Computed values

When ordered Ba0.5Sr0.5Co2P4 in P4/mmm is calculated with SOGGA, the volume is 16.3 Å³/atom.
We ran r2SCAN+rVV10 on ordered Cs0.5K2.5OI in Cmmm and found that its volume is 30.8 Å³/atom.
We ran r2SCAN+rVV10 on CsScW2O8 in P-3m1 and found that its volume is 19.4 Å³/atom.
When ScRhPdCu in Pmmm is calculated with r²SCAN, the volume is 14.6 Å³/atom.
When MgGd3O in R-3m is calculated with HSE, the volume is 23.5 Å³/atom.
We ran r²SCAN on NbPt3 in I4/mmm and found that its volume is 15.7 Å³/atom. Experimentally, NbPt3 (P21/m) has a volume of 15.35 Å³/atom (diffraction).
We ran r²SCAN on LuFCl2 in C2/c (under 8 GPa pressure) and found that its volume is 17.7 Å³/atom.
We ran HSE on HfNiCuIn in F-43m ((001)-plane biaxial strain: -3%) and found that its volume is 15.4 Å³/atom.
When ZrSe in P63/mmc is calculated with LDA, the volume is 18.9 Å³/atom.
When CoIn4 in Pm-3m is calculated with r²SCAN, the volume is 24.3 Å³/atom.
When titanite-type CaGe2O5 in C2/c is calculated with SevenNet-0 (machine-learned potential), the volume is 11.9 Å³/atom. Experiment gives CaGe2O5 (P1) a volume of 11.28 Å³/atom (diffraction).
When BaP3NO11 in P21/c is calculated with r²SCAN, the volume is 16.3 Å³/atom.
We ran EAM (force field) on TaPt2Cu in I4/mmm (remark: doubtful: it relaxed to a cell whose proportions differ from the given one's by over 8%) and found that its volume is 14.6 Å³/atom.
We ran r²SCAN on BaGa2Te4 in P4/nbm and found that its volume is 35.8 Å³/atom.
We ran r²SCAN on NiAl6Ge2 in P-62m and found that its volume is 15.9 Å³/atom.
We ran RPBE on colquiriite LiCaAlF6 and found that its volume is 12.8 Å³/atom. Experimentally, it has a volume of 11.63 Å³/atom (diffraction).
We ran r2SCAN+U on pyrophanite (MnTiO3) in R-3 and found that its volume is 10.9 Å³/atom. Measurements on it find a volume of 10.89 Å³/atom (diffraction).
We ran GGA-PBEsol on MgAg2TeSe4 in Imma and found that its volume is 21.6 Å³/atom.
When B19 MoPt (-0.5% strain applied along the [100] axis) is calculated with MEAM (force field), the volume is 14.8 Å³/atom.
When ordered Hg0.8Zn0.2Se in R3m is calculated with r2SCAN+rVV10, the volume is 27.6 Å³/atom.
When NiHf2O5 in P21/c is calculated with r2SCAN+U, the volume is 11.8 Å³/atom.
We ran r²SCAN on Sc4Au3Zn in R-3m and found that its volume is 19.2 Å³/atom.
When Co4As3PSeS3 in R3 is calculated with PBE0-1/3, the volume is 14.2 Å³/atom.
We ran r2SCAN+rVV10 on C8H8FNO2 in P21/c and found that its volume is 9.1 Å³/atom.
We ran BEEF-vdW on SrMg4Sc in F-43m (+1.6% strain applied along the [110] axis) and found that its volume is 27.3 Å³/atom.
We ran PET-OMat-S (machine-learned potential) on ZnNi in R-3m and found that its volume is 12.9 Å³/atom. When ZnNi (Pm-3m) is measured, the volume is 12.30 Å³/atom (diffraction).
We ran OFR2 on TiInSb in P4/nmm and found that its volume is 21.4 Å³/atom.
We ran r2SCAN+rVV10 on La3BiTe2 in Immm and found that its volume is 34.6 Å³/atom.
When La6Ir3As in P21/m is calculated with r²SCAN, the volume is 29.5 Å³/atom.
When Ba2HgTe2F2 in P-4m2 is calculated with LDA, the volume is 26.4 Å³/atom.
We ran r2SCAN+rVV10 on KCdPS4 in P21/m and found that its volume is 23.6 Å³/atom.
We ran r2SCAN+U on CoTi(PO4)2 in P1 and found that its volume is 12.1 Å³/atom.